DFT results

DFT-r2SCAN predicts that CaNi<sub>4</sub>Si<sub>2</sub> (P4<sub>2</sub>/mnm) has a bulk modulus of 152 GPa.

DFT-r2SCAN gives Ag<sub>2</sub>NiZn<sub>5</sub> (I4/mmm) a bulk modulus of 117 GPa.

DFT-r2SCAN gives AgIrO4 (P-1) a bulk modulus of 93 GPa.

DFT-r2SCAN predicts that Al<sub>2</sub>GeNi<sub>5</sub> (I4/mmm) has a bulk modulus of 190 GPa.

In experiments on Cu2O(SeO3) (P213), the bulk modulus is 74.8 GPa (cubic, quoted from earlier high-pressure experiment). DFT-r2SCAN gives copper oxoselenite (P2<sub>1</sub>3) a bulk modulus of 67 GPa.

DFT-r2SCAN predicts that tetrafluorosilane (I-43m) has a bulk modulus of 8 GPa.

r2SCAN+rVV10 gives NdAuSb2 (P4/nmm) a bulk modulus of 79 GPa.

rVV10 predicts that HfSe<sub>6</sub>SnTa (P3m1) has a bulk modulus of 37 GPa.